Computed values

| Compound | Space group | System | Theory | Electronic specific heat coefficient C_el/T [mJ/(mol K²)] | lab value |
|---|---|---|---|---|---|
| TiSnS3Se | Pm, #6 | - | PBEsol+DMFT | 3.168 | - |
| La2Rh2B2CN | P4mm, #99 | 1 + 1 superlattice | PBEsol+DMFT | 4.760 | - |
| V2CSb | P63/mmc, #194 | on the lattice of Ti2CSb | PBEsol+DMFT | 12.292 | - |
| W3Mo | Ama2 | - | PBEsol+DMFT | 3.264 | - |
| K2NiF4-type Sr2MoO4 | - | +1% uniaxial strain along [001] | PBEsol+DMFT | 11.046 | Sr2MoO4 (I4/mmm): Sommerfeld coefficient 11.97 mJ/(mol K²) (below 10 K, by heat-pulse calorimetry, on a polycrystal) |
| ScNbCo2 | P4/mmm, #123 | (110) surface plane, 8.6 Å film | PBEsol+DMFT | 10.036 | - |
| ordered Pt4CoZn0.5Hg0.5 | I4/mmm, #139 | - | PBEsol+DMFT | 94.08 | - |
| MgTaCo2 | Fm-3m, #225 | on the lattice of MgTaRu2 | PBEsol+DMFT | 23.952 | - |
| MgCoIrSn | F-43m, #216 | on the lattice of MgRuIrSn | PBEsol+DMFT | 13.824 | - |
| Ir4CoAl5 | P4/mmm, #123 | +2.4% biaxial strain in the (001) plane | PBEsol+DMFT | 8.65 | - |
| Fe3GaAl2 | P4/mmm, #123 | - | PBEsol+DMFT | 34.896 | - |
| V2S3Se | P3m1 | - | PBEsol+DMFT | 24.936 | - |
| ScRhGe | Pnma, #62 | - | PBEsol+DMFT | 2.628 | - |
| Fe6SiGe2 | P-62m, #189 | - | PBEsol+DMFT | 233.01 | - |
| Ni9CdIn2 | P-3m1 | - | PBEsol+DMFT | 103.51 | - |
| LaRhNiSnSb | P4/nmm, #129 | -2% biaxial strain in the (100) plane | PBEsol+DMFT | 8.055 | - |